Computed values

crystal & symmetry & system & functional & remark & linear specific heat coefficient γ [mJ/(mol K²)] & experimental value \\
\hline
Cu$_{2}$STe & P$\bar{4}$m2, tetragonal & +1.6% (100) biaxial strain & PBEsol+DMFT & - & 5.296 & - \\
hexagonal palladium monotelluride (PdTe) & - & shear strain of +2.25% between the [1$\bar{1}$00] and [0001] directions & PBEsol+DMFT & - & 2.448 & PdTe (P63/mmc): Sommerfeld coefficient 6.3 mJ/(mol K²) (below 10 K, from the heat capacity, on a polycrystal) \\
Fe$_{2}$CoMn$_{3}$ & P2/m, monoclinic & - & PBEsol+DMFT & not the ground state & 39.078 & - \\
SrPdAuSiGe & C2, monoclinic & - & PBEsol+DMFT & - & 4.965 & - \\
vanadium disulfide (VS2) & R3m, rhombohedral & -3.6% uniaxial deformation along [1$\bar{1}$00] & PBEsol+DMFT & - & 10.692 & - \\
MgRuO4 & Pnc2 & - & PBEsol+DMFT & - & 10.500 & - \\
MoPt$_{3}$Zn$_{2}$ & P4/mmm, tetragonal & - & PBEsol+DMFT & - & 7.182 & - \\
Nb$_{2}$Fe & I4/mcm, tetragonal & - & PBEsol+DMFT & - & 8.631 & - \\
Cu$_{3}$NCl$_{2}$I & Pm, monoclinic & - & PBEsol+DMFT & - & 8.120 & - \\
TiAgZnIn & P4mm, tetragonal & - & PBEsol+DMFT & - & 7.644 & - \\
CaFe$_{2}$Al$_{3}$ & P4/mmm, tetragonal & lattice fixed to that of CaRu$_{2}$Al$_{3}$ & PBEsol+DMFT & - & 53.904 & - \\
LaNiAs & I4$_{1}$md, tetragonal & - & PBEsol+DMFT & - & 5.058 & - \\
LaCoAs2 & P4/nmm & - & PBEsol+DMFT & - & 9.428 & - \\
Cr$_{2}$Ir$_{2}$C & C2/m, monoclinic & - & PBEsol+DMFT & - & 10.230 & - \\
YRuO3 & Pnma & +1.6% biaxial strain in the (010) plane & PBEsol+DMFT & - & 52.70 & - \\
vanadium ditelluride (VTe2) & P6$_{3}$mc, hexagonal & - & PBEsol+DMFT & - & 17.163 & - \\